Simulation summary

[PBEsol] RbSmO2 (R-3m), +1.5% uniaxial strain along [0001], other dimensions held: calculated band-gap energy = 0.00 eV
[HSE06] Pd₃Tl₂Se₄ (No. 69): calculated band-gap energy = 0.93 eV
[WC] Tl₄CuAg₃Te₈ (No. 81): calculated band-gap energy = 0.00 eV
[HSE06] MnCaF₄ (No. 140): calculated band-gap energy = 5.68 eV
[r2SCAN+rVV10] NaSbO₄H₂ (No. 12): calculated band-gap energy = 3.31 eV
[MN12-SX] GaIn₂Sb₃ (No. 156): calculated band-gap energy = 0.00 eV
[HSE06] LiBa2GaS4 (P21/m): calculated band-gap energy = 3.06 eV [experiment: band gap = 3.54 eV (diffuse reflectance)]
[r²SCAN] ordered Mg₃In₀.₈Ga₀.₂ (No. 123): calculated band-gap energy = 0.00 eV
[r2SCAN+rVV10] SnTi₅Ag₁₂S₁₈ (No. 4): calculated band-gap energy = 0.67 eV
[HISS] SnPbMgS₃ (No. 156): calculated band-gap energy = 0.63 eV
[r²SCAN] Cu₃YMg₃ (No. 176), (0001) slab, t_film = 8.7 Å: calculated band-gap energy = 0.00 eV
[HISS] rhombohedral lanthanum aluminum oxide (No. 167), +1.6% [0001] uniaxial strain, lateral dimensions fixed: calculated band-gap energy = 6.05 eV [experiment: unstrained LaAlO3 (R-3c): band gap = 5.6 eV (single crystal, optical measurement)]
[PBEsol+DMFT] TiZrHfN₃ (No. 164): calculated band-gap energy = 0.00 eV
[HSE06] Mg6GeO8 (Fm-3m): calculated band-gap energy = 6.18 eV
[HSE06] C54 titanium disilicide: calculated band-gap energy = 0.00 eV [experiment: band gap = 0 eV (face-centred orthorhombic, a metal, no gap)]
[MGGAC] CuNaC₂ (No. 123), -1% biaxial strain parallel to (110): calculated band-gap energy = 0.93 eV
[HSE06] AlGe₃N₅ (No. 4): calculated band-gap energy = 3.88 eV
[LDA] ordered Si₀.₅Ge₀.₁Sn₀.₄ (No. 119): calculated band-gap energy = 0.31 eV
[HSE06] beryllium sulphide (No. 136): calculated band-gap energy = 4.29 eV [experiment: BeS (F-43m): band gap = 5.5 eV]
[WC] W3Mo5 (Fmmm): calculated band-gap energy = 0.00 eV
[HSE06] Ir₂CdS₄ (No. 227): calculated band-gap energy = 2.14 eV
[HSE06] C4H13Na5O16P2 (C2/c): calculated band-gap energy = 6.94 eV
[AM05] Ru2Cu2Zn3Cd (Fmmm): calculated band-gap energy = 0.00 eV
[optB88-vdW] AuTe₂S (No. 8): calculated band-gap energy = 0.00 eV
[HISS] Nb₂CN (No. 156), (112̄0) slab, t_film = 7.7 Å: calculated band-gap energy = 0.00 eV
[HSE06] ordered Sc₀.₂Al₀.₈N (No. 71), -2.4% biaxial strain parallel to (001): calculated band-gap energy = 2.82 eV [experiment: Sc0.2Al0.8N (alloy, P63mc): band gap = 5.0 eV (film, absorption edge from spectroscopic ellipsometry)]
[MS-PBEl] TlSr₂IO₆ (No. 146): calculated band-gap energy = 2.59 eV
[HSE06] Ba2P2TeO9 (P-1): calculated band-gap energy = 5.16 eV
[r2SCAN+rVV10] PdZnTeO₆ (No. 163): calculated band-gap energy = 1.90 eV
[DD-r2SCANH] ordered GaTe₀.₅S₀.₅ (No. 186), at 3 GPa: calculated band-gap energy = 1.44 eV
[r²SCAN] CuCaSr₂ (No. 63): calculated band-gap energy = 0.00 eV
[r²SCAN] AgAu (No. 51), (0 0 1) slab, t_film = 20.0 Å: calculated band-gap energy = 0.00 eV